Computed values

Sr₂MnAsO₆ [I4/m, No. 87]
functional: r²SCAN+U
S_vib(50 K): 10 J/(mol K)
S_vib(100 K): 48 J/(mol K)
S_vib(200 K): 133 J/(mol K)
S_vib(298 K): 205 J/(mol K)
S_vib(600 K): 358 J/(mol K)
S_vib(1000 K): 480 J/(mol K)

gray arsenic (As)
functional: r²SCAN+rVV10
S_vib(50 K): 4.4 J/(mol K)
S_vib(100 K): 13.1 J/(mol K)
S_vib(200 K): 26.9 J/(mol K)
S_vib(298 K): 36.1 J/(mol K)
S_vib(600 K): 53.1 J/(mol K)
S_vib(1000 K): 65.7 J/(mol K)
experiment: standard entropy = 35.1 J/(mol K) (298.15 K, evaluated compilation)

Ca2N [R-3m]
functional: r²SCAN+rVV10
S_vib(50 K): 4.2 J/(mol K)
S_vib(100 K): 17.7 J/(mol K)
S_vib(200 K): 48.6 J/(mol K)
S_vib(298 K): 73.2 J/(mol K)
S_vib(600 K): 121.5 J/(mol K)
S_vib(1000 K): 159.0 J/(mol K)

Nd₃NiAlS₇ [P6₃, No. 173]
functional: r2SCAN
S_vib(50 K): 36 J/(mol K)
S_vib(100 K): 115 J/(mol K)
S_vib(200 K): 258 J/(mol K)
S_vib(298 K): 361 J/(mol K)
S_vib(600 K): 560 J/(mol K)
S_vib(1000 K): 710 J/(mol K)